Simulation summary

Task: estimate the r2SCAN meta-GGA result for Y(SH)S (P2_1/m).
Answer: mean Bader charge on yttrium atoms 2.06 e, mean Bader charge on hydrogen atoms 0.00 e and mean Bader charge on sulfur atoms -1.03 e

Task: estimate the r2SCAN+rVV10 result for Sr2Ag2US6 (C2/m).
Answer: CBM effective mass 41.00 m_e

Task: estimate the r2SCAN meta-GGA result for Co4Ir5 (I4/mmm).
Answer: density of electronic states at εF 1.05 per eV per atom

Q: What does r2SCAN+SOC give for electrons in InGa2N3 (Cc)?
A: The max. power factor/τ (T = 300 K) is 1.3 ×10¹⁰ W/(m K² s), the max. power factor/τ (T = 600 K) is 3.7 ×10¹⁰ W/(m K² s) and the max. power factor/τ (T = 900 K) is 6.7 ×10¹⁰ W/(m K² s).

Task: estimate the r2SCAN+rVV10 result for CaZrBi2 (R-3m).
Answer: mean Bader charge on calcium atoms 1.38 e, mean Bader charge on zirconium atoms 1.54 e and mean Bader charge on bismuth atoms -1.46 e

Task: estimate the r2SCAN meta-GGA result for SrSbF5 (Pbcm).
Answer: Sr-projected ⟨ωph⟩ 131 1/cm, Sb-projected ⟨ωph⟩ 165 1/cm and F-projected ⟨ωph⟩ 264 1/cm

Q: What does HSE06 hybrid DFT give for α-SnS (Pnma)?
A: The unit-cell parameter a is 11.370 Å, the lattice constant b is 3.981 Å and the c-axis length is 4.442 Å.
In the lab, it shows a = 3.98, b = 4.33, c = 11.18 Å (orthorhombic layered, on the paper's own axes).

Q: What does DFT-LDA give for Sc substituting for Sn in RhSn2 (I4/mcm) (1 in 16) (remark: doubtful: it includes the strain energy of another functional's geometry)?
A: The substitution energy E_sub is -1.20 eV.

Task: estimate the r2SCAN+rVV10 result for a-Te0.61Se0.27Si0.07Ge0.05 (remark: a learned potential made the glass).
Answer: material density 5.03 g/cc

Q: What does DFT (PBEsol) give for Ni substituting for Co (site 2 of 2) in LaYCo4 (Pmmm) (1 in 16)?
A: The electronic density of states near the Fermi level (within about 0.4 eV) is 1.012 states/eV per atom, the spin polarization near the Fermi level is -46.70 %, the cell spin magnetic moment is 9.558 μ_B and the max. atomic spin moment ms is 0.826 μ_B.

Task: estimate the r2SCAN meta-GGA result for Hf4TiRh5 (P4/mmm).
Answer: first-neighbor distance r(Ti–Rh) 2.70 Å and first-neighbor distance r(Hf–Rh) 2.80 Å

Q: What does r2SCAN meta-GGA give for NaMoRe2O6 (P-1) (no spin)?
A: The cell volume per atom is 11.7 Å³/atom.

Task: estimate the r2SCAN meta-GGA result for Sr2CuGe2O7 (P-42_1m).
Answer: Cu NQCC (absolute value) 110 MHz, highest Cu NQR frequency 55.0 MHz, germanium electric field gradient (Vzz) 9.30 ×10²¹ V/m², EFG asymmetry parameter η at the Ge site 0.71, Ge NQCC (absolute value) 44.1 MHz and highest Ge NQR frequency 7.04 MHz

Task: estimate the DFT-LDA result for a neutral Sr vacancy in Sr2Pt3Sn (R-3m) (24-atom cell).
Answer: electronic density of states near the Fermi level (within about 0.4 eV) 0.447 states/eV per atom

Q: What does r2SCAN meta-GGA give for NiPd3S4 (P42/m)?
A: The formation energy is -0.48 eV atom⁻¹.

Q: What does r2SCAN meta-GGA give for Mg4RhPtGe2 (P-6m2)?
A: The L* (CIELAB colour) is 77, the a* value is 0.00, the CIE b* is 3 and the C*ab is 3.